DFT results

When V<sub>6</sub>CrRu (No. 65) (pressure: 20 GPa) is calculated with r²SCAN, the volume is 12.0 Å³ per atom.

We ran r²SCAN on CeRhC<sub>2</sub> (No. 78) and found that its volume is 14.7 Å³ per atom. Experimentally, CeRhC2 (P43) has a volume of 14.69 Å³/atom (diffraction).

We ran r²SCAN on a statistically disordered mixed crystal of GdYBiO<sub>2</sub> (No. 139) and found that its volume is 20.6 Å³ per atom.

When GeSb<sub>2</sub>Se<sub>4</sub> (No. 166) is calculated with r2SCAN+rVV10, the volume is 25.6 Å³ per atom.

When C<sub>18</sub>H<sub>19</sub>Br<sub>2</sub>FeN<sub>6</sub>O<sub>3</sub>S<sub>2</sub> (No. 9) is calculated with optPBE-vdW (remark: doubtful), the volume is 11.5 Å³ per atom.

We ran GGA-PBEsol on Sc6CuAuIn4 (I4/mmm) (+3% biaxial strain in the (001) plane) and found that its volume is 20.6 Å³ per atom.

We ran HSE on Hf<sub>2</sub>ZrScNb<sub>4</sub> (No. 35) (superlattice with a 2 + 2 repeat) and found that its volume is 20.5 Å³ per atom.

When NiAsO<sub>3</sub> (No. 148) is calculated with r2SCAN+U, the volume is 10.4 Å³ per atom.

We ran r2SCANh on K<sub>7</sub>NdIrTa<sub>7</sub>O<sub>24</sub> (No. 1) and found that its volume is 12.6 Å³ per atom.

We ran r²SCAN on WRu<sub>3</sub>Cu<sub>2</sub> (No. 123) and found that its volume is 13.4 Å³ per atom.

We ran r²SCAN on CrB-type YGe and found that its volume is 22.7 Å³ per atom.

We ran r²SCAN on HfZr<sub>3</sub>Pb<sub>2</sub>C<sub>2</sub> (No. 156) and found that its volume is 18.5 Å³ per atom.

When NpCo<sub>2</sub> (No. 166) is calculated with DFT-LDA, the volume is 12.6 Å³ per atom. Measurements on NpCo2 (Fd-3m) find a volume of 14.56 Å³/atom (diffraction).

We ran r²SCAN on NiRh<sub>2</sub>S<sub>2</sub> (No. 72) and found that its volume is 13.5 Å³ per atom.

We ran HSE06+D3 on IrPTe (No. 61) and found that its volume is 17.9 Å³ per atom.

When La2Pd2AsP (P-6m2) is calculated with r²SCAN, the volume is 21.8 Å³ per atom.